Ni3Ta2Si (R-3m, #166)
functional: DFT-r2SCAN
Fermi-level DOS including spin-orbit effects: 0.50 per eV per atom
E_coh (SOC): 6.08 eV per atom

InYTe2 (Amm2, #38)
functional: r2SCAN+rVV10
Y 4d electron count per atom (filled states): 2.0
In 5s electron count per atom (filled states): 1.4
In 5s-band center vs. VBM (occupied states): -5.27 eV
In 5p electron count per atom (filled states): 1.7
Te 5s electron count per atom (filled states): 1.7
Te 5s-band center vs. VBM (occupied states): -11.89 eV

3R-niobium(IV) selenide, +1% biaxial strain in the (0001) plane
functional: HSE06+D3(BJ)
computed bandgap: 0.00 eV
experiment: unstrained NbSe2 (P63/mmc): band gap = 0 eV (a metal, no gap)

defect chalcopyrite Al2HgSe4 (I-4, #82)
functional: DFT-r2SCAN
highest electromechanical coupling k² in the thickness-shear mode: 2.9 %
maximum effective transverse piezoelectric coefficient e31,f: 0.30 C/m2
energy harvesting figure of merit in the optimum orientation: 0.91 GPa

Ga10CoY2 (I4/mmm, #139)
functional: DFT-r2SCAN
computed bandgap: 0.00 eV

CuCo(PO4)2 (P21/m), (10-1) surface, ending in 3 O over Co, from the bulk band edges
functional: DFT-r2SCAN
surface ionization potential: 8.16 eV

Al4ZnNi5 (P4/mmm, #123)
functional: DFT-r2SCAN
reflectance dip wavelength: 520 nm
reflectance at the dip minimum: 37 %

Al2Ni5Ti (I4/mmm, #139)
functional: DFT-r2SCAN
Ti 3d contribution to N(EF) in states per eV per Ti atom: 0.36
Ni 3d contribution to N(EF) in states per eV per Ni atom: 0.30
Al 3p contribution to N(EF) in states per eV per Al atom: 0.24

Ag5SbS4 (Cmc21)
functional: HSE06 + spin-orbit coupling
Seebeck coefficient at zero doping and T = 900 K: -551 uV/K

SrBa2B2S6 (C2/m, #12)
functional: r2SCAN+rVV10
Ba 5p electron count per atom (filled states): 6.0
Ba 5p-band center vs. VBM (occupied states): -12.30 eV
B 2p electron count per atom (filled states): 2.3
S 3p electron count per atom (filled states): 4.9
S 3p-band center vs. VBM (occupied states): -2.13 eV

CoDySi2 (Cmcm, #63)
functional: DFT-r2SCAN
average Dy Bader charge: 1.60 e
average Co Bader charge: -1.02 e
average Si Bader charge: -0.29 e

Ba4NaSiS4 (I-4, #82)
functional: r2SCANh
total magnetic moment per atom: 0.00 μB/atom

InFe2CuSe4 (I-42m, #121), at 300 K
functional: DFT-r2SCAN
upper cut-off frequency enclosing 50% of the integrated spectral thermal conductivity κ(ω) for 100 nm grains: 46 cm-1
upper cut-off frequency enclosing 90% of the integrated spectral thermal conductivity κ(ω) for 100 nm grains: 97 cm-1

CaCu5-type Cu5Sr
functional: DFT-r2SCAN
electrical resistivity of a square nanowire 8 nm wide at 300 K (r2SCAN, with any SOC correction): 13.2 micro-ohm cm
Drude transport lifetime τtr at T = 300 K: 13.8 fs
phonon-limited resistivity at 77 K from the Ziman formula (r2SCAN, including any spin-orbit correction): 1.82 micro-ohm cm
unscreened plasma frequency ωp from the r²SCAN functional: 5.86 eV
phonon-limited TCR at 300 K (r2SCAN, including any SOC correction): 0.354 % per K
resistivity along the most resistive direction divided by that along the least resistive (r²SCAN, any spin-orbit correction included): 2.05

Ni2LaGeP (I4mm, #107)
functional: DFT-r2SCAN
cell volume per atom: 16.3 Å³ per atom

zinc diphosphide (Pna21, #33), at 600 K
functional: DFT-r2SCAN
intragranular κ_lat along the a axis (grain size 100 nm): 3.7 W/(m·K)
grain-interior phonon thermal conductivity parallel to b at 100 nm grain size: 3.7 W/(m·K)
intragrain lattice thermal conductivity along c for a grain size of 100 nm: 4.0 W/(m·K)

CdMg2CaTe2Se2 (I4/mmm, #139)
functional: DFT-PBEsol
ΔEf: -1.01 eV per atom

Y6CoCu5 (Immm), (001) surface, 21.6 Å film
functional: MACE-MPA-0 (machine-learned potential)
E_surf: 0.96 J m-2

Au7Rb3 (Cmmm, #65), p-type conduction
functional: HSE06 + spin-orbit coupling
Seebeck coefficient at 300 K and a carrier concentration of 1e+18 cm⁻³: -2 uV/K
Seebeck coefficient at 300 K and a carrier concentration of 1e+19 cm⁻³: -2 uV/K
Seebeck coefficient at 300 K and a carrier concentration of 1e+20 cm⁻³: -2 uV/K
Seebeck coefficient at 300 K and a carrier concentration of 1e+21 cm⁻³: -2 uV/K

silver aluminum disulfide (Pna21, #33)
functional: DFT-r2SCAN
elastic constant C44: 21.0 GPa
elastic constant C55: 17.3 GPa
elastic constant C66: 19.4 GPa

zinc phosphorus triselenide (0001) (R-3, #148)
functional: r2SCAN+rVV10
surface ionization potential: 5.81 eV

ZrHf2Se3Te3 (P3m1, #156)
functional: rev-vdW-DF2
ΔEf: -1.10 eV per atom

LaCaSrSbO6 (P-1, #2)
functional: DFT-r2SCAN
principal EFG component Vzz at the Sr site: -4.50 ×10²¹ V/m²
electric field gradient asymmetry η at the strontium nucleus: 0.37
Sr quadrupolar coupling constant CQ (absolute value): 33.2 MHz
highest ν_NQR(Sr): 5.47 MHz
principal EFG component Vzz at the Ca site: -3.55 ×10²¹ V/m²
electric field gradient asymmetry η at the calcium nucleus: 0.48

Ir2AlO6 (P321, #150)
functional: DFT-r2SCAN
Al 3p contribution to N(EF) in states per eV per Al atom: 0.017
Ir 5d contribution to N(EF) in states per eV per Ir atom: 1.01
O 2p contribution to N(EF) in states per eV per O atom: 0.30

bismuth oxide fluoride (R-3m, #166)
functional: rVV10
computed min. direct gap: 2.912 eV
experiment: BiOF (P4/nmm): band gap = 3.64 eV

tremolite (Ca2Mg5Si8O24H2)
functional: DFT-HSE06
computed bandgap: 6.87 eV

ordered Zr0.75Ti0.25S2 (R-3m, #166), 2D sheet, 3 layers
functional: HSE06+D3
energy of cleavage: 0.25 J m-2

Ga6NiBa (P4/mmm, #123)
functional: DFT-r2SCAN
ε′(633 nm): -0.64
imaginary permittivity ε″ at 633 nm: 19

AgIr2Ca6 (Immm, #71)
functional: DFT-r2SCAN
Ca 3d contribution to N(EF) in states per eV per Ca atom: 0.36
Ir 5d contribution to N(EF) in states per eV per Ir atom: 0.39
Ag 4d contribution to N(EF) in states per eV per Ag atom: 0.028

niobyl phosphate (Pna21, #33), at 300 K
functional: DFT-r2SCAN
upper cut-off frequency enclosing 90% of the integrated spectral thermal conductivity κ(ω) for 100 nm grains: 622 cm-1

CaPd3Cu2 (P6/mmm)
functional: DFT-r2SCAN
elastic constant C11: 184 GPa
elastic constant C12: 80.7 GPa
elastic constant C13: 85.0 GPa
elastic constant C33: 227 GPa
elastic constant C44: 49.9 GPa

AuLaSr (Cmcm, #63)
functional: DFT-r2SCAN
principal EFG component Vzz at the Sr site: 1.25 ×10²¹ V/m²
electric field gradient asymmetry η at the strontium nucleus: 0.47
Sr quadrupolar coupling constant CQ (absolute value): 9.21 MHz
highest ν_NQR(Sr): 1.51 MHz
electric field gradient asymmetry η at the lanthanum nucleus: 0.99